Calculated properties

Q: What does PET-OMat-S (machine-learned potential) give for Zr2Pt2SnSi (R3m)?
A: The frequency of the lowest Γ-point optical mode (negative values denote imaginary frequencies) is 77.10 cm^-1.

Task: estimate the r²SCAN+rVV10 result for ordered In0.5Ga0.5I (R-3m).
Answer: me* 0.29 m0

Task: estimate the r²SCAN result for PtCu6Ga2 (C2/c).
Answer: Drude plasma frequency 5.20 eV, RMS Fermi velocity 6.59 ×10⁵ m/s, ρλ 13.0 ×10⁻¹⁶ Ω m², lowest Drude plasma frequency 4.30 eV, max. plasma freq. 6.15 eV and ρ × λ (best axis) 9.83 ×10⁻¹⁶ Ω m²

Task: estimate the PBEsol result for U2Fe2Sn (P4/mbm).
Answer: average volume per atom 17.1 Å3/atom
Measurements on U2Fe2Sn (P4/mbm) find a volume of 18.34 Å³/atom (diffraction).

Task: estimate the r²SCAN result for hexagonal YInO3 (P63cm) (for T = 600 K).
Answer: median mean free path (MFP) of heat-conducting phonons 46 nm, median vg (heat carriers) 3.1 km s⁻¹ and median τ of heat-carrying phonons 11 ps

Q: What does HSE06+SOC give for In0.25Ga0.75As0.6875Sb0.3125/Al0.5625Ga0.4375As0.4375Sb0.5625 on InP(001)?
A: The barrier height for electrons going from the first layer to the second layer is 0.789 eV, the barrier height for holes going from the first layer to the second layer is 0.110 eV, the calculated Eg(first layer) is 0.550 eV and the calculated Eg(second layer) is 1.45 eV.

Task: estimate the r²SCAN+rVV10 result for rock-salt PdH.
Answer: heat of formation -0.08 eV atom⁻¹

Q: What does MS0 give for CeOI2 (R3m) (remark: doubtful)?
A: The me* is 7.46 m0.

Q: What does HSE06 give for the (Zn_Ga–V_In) defect complex in InGaZnO4 (P2/m) (ordered alloy) (remark: Zn_Ga–v_In can rearrange into a lower defect)?
A: The Eb (Zn_Ga′ + V_In′′ ⇌ (Zn_Ga-V_In)′′′, energy released on pairing) is -0.47 eV.

Task: estimate the r²SCAN result for LiPb2OsO6 (I4/m).
Answer: size of the spin moment per osmium atom with spin-orbit interaction included 0.32 μ_B

Q: What does r²SCAN give for Lu4NiGa12 (Im-3m)?
A: The heat of formation is -0.54 eV atom⁻¹.

Q: What does r²SCAN+DMFT at 600 K with a fixed double counting give for NiS2 (Pnnm) (double counting: fixed, bands: r2scan, kelvin: 600)?
A: The percentage of magnetic-ion-derived states at the poorer edge of the DMFT gap Eg, reported as 0 if Eg is zero or set by a wide band is 0.00 %.

Q: What does r²SCAN with HSE06 band edges give for Ge_i in post-titanite CaGe2O5 (at the allowed chemical potentials that minimize its formation energy) (remark: further charges may be stable)?
A: The E_form at the VBM (q = +4) is -6.62 eV, the E_form at the VBM (q = +3) is -3.28 eV, the E_form at the VBM (q = +1) is 2.44 eV and the E_form at the VBM (q = 0) is 5.71 eV.

Q: What does optPBE-vdW give for P substituting for O (5-fold site) in Cd2SnO4 (Pbam) (1 in 16)?
A: The energy of substitution is 4.78 eV.

Task: estimate the r²SCAN result for Mo2Si (I4/mcm).
Answer: real part of the dielectric function at 633 nm 2.9 and ε″(633 nm) 29

Task: estimate the PBEsol result for Rb3VSe4 (I-43m) (remark: doubtful: the cell is unstable against strain in DFT).
Answer: single-crystal elastic constant C11 36.81 GPa, single-crystal elastic constant C12 4.30 GPa and single-crystal elastic constant C44 -5.30 GPa

Q: What does MACE-MPA-0 (machine-learned potential) give for V_Ti^{×} (7-fold site) in Ti5Te8 (C2/m) (Te-rich environment, 26 atoms per supercell)?
A: The E_form is 0.18 eV.

Q: What does r²SCAN+rVV10 with HSE06 band edges give for the GaS monolayer/Cu(100) interface (remark: this method failed a lab check: a barrier's change between two contacts, against spectra)?
A: The electron injection barrier is 0.584 eV and the hole injection barrier is 2.691 eV.

Task: estimate the PET-OMat-S (machine-learned potential) result for Lu6P3As2Bi (C2/m).
Answer: compression modulus 80 GPa

Task: estimate the r²SCAN result for the Si 2p core level of Cu2CdSiSe2S2 (C2) (reference: silicon, in space group 227).
Answer: core-electron binding energy (CEBE) measured from the VB top 100.96 eV, core-level binding energy shift 2.17 eV, initial-state component of the XPS chemical shift 1.97 eV and core-level shift due to final-state effects 0.20 eV

Q: What does r²SCAN+rVV10 give for LiInZrBr6 (P-31c)?
A: The E_hull is 36 meV atom⁻¹, the energy of cohesion is 3.55 eV atom⁻¹ and the volumetric mass density is 4.06 g cm⁻³.

Q: What does r²SCAN+rVV10 give for Ba2OSe (Pnma)?
A: The average vibrational frequency of the barium atoms is 92 cm^-1, the average vibrational frequency of the oxygen atoms is 264 cm^-1 and the average vibrational frequency of the selenium atoms is 111 cm^-1.

Task: estimate the r²SCAN result for La5FeAu2 (Pbam).
Answer: PDOS(EF) of lanthanum 5d orbitals per eV per atom of La 0.94, PDOS(EF) of lanthanum 4f orbitals per eV per atom of La 0.096, PDOS(EF) of iron 3d orbitals per eV per atom of Fe 0.29 and PDOS(EF) of gold 5d orbitals per eV per atom of Au 0.062

Task: estimate the r²SCAN and HSE06 result for Ho2Cu(SO4)2(TeO3)2 (P-1).
Answer: highest polar LO phonon frequency 1252 cm^-1